DFT results

Formula & Space group & Case & observed & Theory & Volume [Å³/atom] \\
\hline
T′-Pr2CuO4 & I4/mmm & - & volume = 13.69 Å³/atom (diffraction) & r2SCAN+U+rVV10 & 14 \\
PtNi$_6$Co & P-6m2 & - & - & r²SCAN & 11 \\
NpMg$_2$AgO$_6$ & R3 & - & - & r²SCAN & 12 \\
InTlCaBr$_4$ & Cm & - & - & SevenNet-l3i5 (machine-learned potential) & 37 \\
In$_6$Ag$_{12}$Mg & R-3 & - & - & r²SCAN & 20 \\
SrBaO$_2$ & P-6m2 & SL with (m, n) = (1, 1) & - & r²SCAN & 19 \\
AlGa$_2$NP$_2$ & I-4m2 & - & - & r²SCAN & 17 \\
RuScGdB$_6$ & Pbam & - & - & r²SCAN & 10 \\